First-principles data

According to PBEsol+DMFT, the RhPtNi₂ (100) surface (I4̄m2) (d_slab = 5.5 Å) has an electronic heat capacity coefficient γ of 45.16 mJ/(mol K²).
According to PBEsol+DMFT, K2NiF4-type Sr₂MoO₄ (-1% strain applied along the [001] axis) has an electronic heat capacity coefficient γ of 12.852 mJ/(mol K²). Experiment gives Sr2MoO4 (I4/mmm) a Sommerfeld coefficient of 11.97 mJ/(mol K²) (below 10 K, by heat-pulse calorimetry, on a polycrystal).
At the PBEsol+DMFT level, YNi4Sn6 (I-42m) shows an electronic heat capacity coefficient γ of 15.55 mJ/(mol K²).
At the PBEsol+DMFT level, VW₃S₄Se₄ (Imm2) shows an electronic heat capacity coefficient γ of 9.53 mJ/(mol K²).
According to PBEsol+DMFT, NbSi (Pnma) has an electronic heat capacity coefficient γ of 2.994 mJ/(mol K²).
At the PBEsol+DMFT level, ordered Ni₂Si₀.₅Ge₀.₅ (Pmn2₁) shows an electronic heat capacity coefficient γ of 4.155 mJ/(mol K²).
According to PBEsol+DMFT, ZrCoGe (P6₃/mmc) has an electronic heat capacity coefficient γ of 6.870 mJ/(mol K²).
According to PBEsol+DMFT, V₃CN₂ (Amm2) (cell parameters taken from Ta₃CN₂) has an electronic heat capacity coefficient γ of 6.330 mJ/(mol K²).
According to PBEsol+DMFT, Nb₂Ta (C2/m) (+0.5% strain applied along the [100] axis) has an electronic heat capacity coefficient γ of 10.020 mJ/(mol K²).
At the PBEsol+DMFT level, LuCu₂O₄ (I4₁/a) (-2% strain applied along the [001] axis) shows an electronic heat capacity coefficient γ of 21.924 mJ/(mol K²).
At the PBEsol+DMFT level, the (110) surface of VIrAl2 (Fm-3m) (4.3 Å film) shows an electronic heat capacity coefficient γ of 29.056 mJ/(mol K²).
At the PBEsol+DMFT level, AgFeSnSe₄ (Imma) shows an electronic heat capacity coefficient γ of 31.493 mJ/(mol K²).
At the PBEsol+DMFT level, Zr₆FeZn₅ (Immm) shows an electronic heat capacity coefficient γ of 13.08 mJ/(mol K²).
According to PBEsol+DMFT, CaRh2GeP (I4mm) has an electronic heat capacity coefficient γ of 6.650 mJ/(mol K²).
At the PBEsol+DMFT level, TaTiSi (Cmcm) shows an electronic heat capacity coefficient γ of 7.302 mJ/(mol K²).
According to PBEsol+DMFT, TiTaV₂Ge₂ (P4mm) has an electronic heat capacity coefficient γ of 7.932 mJ/(mol K²).